Cs2SiB4O9 (C2); r2SCAN; electron density of states mass: 0.60 m_e; effective density of conduction states at 300 K: 1.2e+19 per cm³; distance to the next conduction band: 1.19 eV; hole mass: 17 m_e; hole density of states mass: 18 m_e; effective density of valence states at 300 K: 1.9e+21 per cm³
TaNiPtZn (F-43m, No. 216); r2SCAN; mean Bader basin volume (Ta): 13.0 Å³; mean Bader basin volume (Ni): 13.0 Å³; mean Bader basin volume (Pt): 20.1 Å³; mean Bader basin volume (Zn): 11.4 Å³
Ni$_4$In$_3$Sn$_3$Sb$_2$ (R3m, No. 160); MACE-MPA-0 (machine-learned potential) (remark: without LO-TO splitting); highest zone-center phonon: 171 cm-1
Ba$_4$Pt$_3$Ge (Pmm2, No. 25); r2SCAN; colour CIELAB (L*): 70; colour CIELAB (a*): 0.00; colour CIELAB (b*): 2; colour CIELAB (C*): 2
Ba(PF$_6$)$_2$ (P1, No. 1); r²SCAN and r²SCAN+rVV10; static dielectric constant: 4.6
Ga$_x$Ru$_{1-x}$Sb (x = 0.867) (F-43m, No. 216), chemically disordered alloy; r²SCAN+rVV10; formation energy: -0.08 eV/atom
zinc-blende ZnTe, -1.5% (001) biaxial strain; r2SCAN; lowest optical phonon at the zone centre (negative if imaginary): 179.8 cm⁻¹; lattice thermal conductivity across the c axis at 300 K: 20.65 W/(m K); lattice thermal conductivity along the c axis at 300 K: 21.06 W/(m K) [experiment: unstrained ZnTe (F-43m): thermal conductivity = 18 W/(m K) (300 K), thermal conductivity = 0.18 W/(cm K) (300 K, lattice part)]
CaCu$_2$Ga$_5$ (Immm, No. 71); r2SCAN; bulk modulus: 78 GPa
Ti4NbN4 (I4/m); r2SCAN; volume: 10.7 Å³/atom
Sc3IrC4 (C2/m); r2SCAN; density: 6.71 g/cm³; energy above competing phases: -23 meV/atom; cohesive energy: 6.83 eV/atom; states at Fermi level: 0.17 per eV per atom
Mg$_7$Ag$_2$In (P3m1, No. 156); r2SCAN; field gradient Vzz (In): 6.06 ×10²¹ V/m²; field gradient's asymmetry (In): 0.00; quadrupole coupling size (In): 113 MHz; highest NQR line (In): 18.9 MHz
RbPuVCl6 (P-31c); HSE06; sizes of the largest moments within atomic spheres (Pu): 4.70 μB; sizes of the largest moments within atomic spheres (V): 2.50 μB
RbKCdBr4 (P21/m); r²SCAN+rVV10; electrons per atom (filled shells, Br 4p): 5.7; band centre from the valence band top (filled shells, Br 4p): -1.13 eV
K2MgSiTe4 (I-42m); an optimally tuned hybrid with spin-orbit coupling; computed band gap: 2.41 eV
Cu3Au-type Ni$_3$In, uniaxial [110] strain of +2%; PBEsol; lowest optical phonon at the zone centre (negative if imaginary): 124.4 cm⁻¹
Al$_2$ZrO$_5$ (Cmcm, No. 63), +0.5% (001) biaxial strain; r2SCAN (remark: without LO-TO splitting); highest zone-center phonon: 853 cm-1
TiPd$_5$In$_4$ (P4/mmm, No. 123); r2SCAN; volume: 17.1 Å³/atom
CaCuSeF (P4/nmm, No. 129); r²SCAN with spin–orbit coupling; valence spin splitting: 0.00 meV; valence spin splitting coefficient α: 0.00 eV Å; conduction spin splitting: 0.00 meV; conduction spin splitting coefficient α: 0.00 eV Å
CrZrTiO6 (P42nm); r²SCAN+U; quadrupole coupling size (Zr): 32.7 MHz; highest NQR line (Zr): 9.75 MHz; field gradient Vzz (Ti): 2.60 ×10²¹ V/m²; field gradient's asymmetry (Ti): 0.16; quadrupole coupling size (Ti): 15.5 MHz; highest NQR line (Ti): 3.32 MHz
NdAgP$_4$O$_{12}$ (P2$_1$/c, No. 14); HSE06 (remark: 4f levels left out); computed least direct gap: 5.73 eV
H-LaBO$_3$ (P2$_1$/m, No. 11), $\mathrm{O_{i}}$; r²SCAN with HSE06 band edges (remark: further charges may be stable); unpaired electrons (charge +1): 1; unpaired electrons (charge 0): 0.00; unpaired electrons (charge -2): 0.00
BaRuO$_3$ (P6$_3$/mmc, No. 194); r2SCAN; density: 6.56 g/cm³; energy above competing phases: 30 meV/atom; cohesive energy: 5.39 eV/atom
TiO (201)/AuSn (10-10) interface; r²SCAN+rVV10; work of separation: 1.97 J/m²; shortest distance across: 2.61 Å; contact potential: -1.30 eV
Sc$_2$RuZn$_3$ (R-3m, No. 166); r2SCAN; shear modulus: 56.4 GPa; Young's modulus: 146 GPa; Poisson ratio: 0.30; density: 6.63 g/cm³; hydrostatic bulk modulus: 120 GPa; universal anisotropy index: 0.93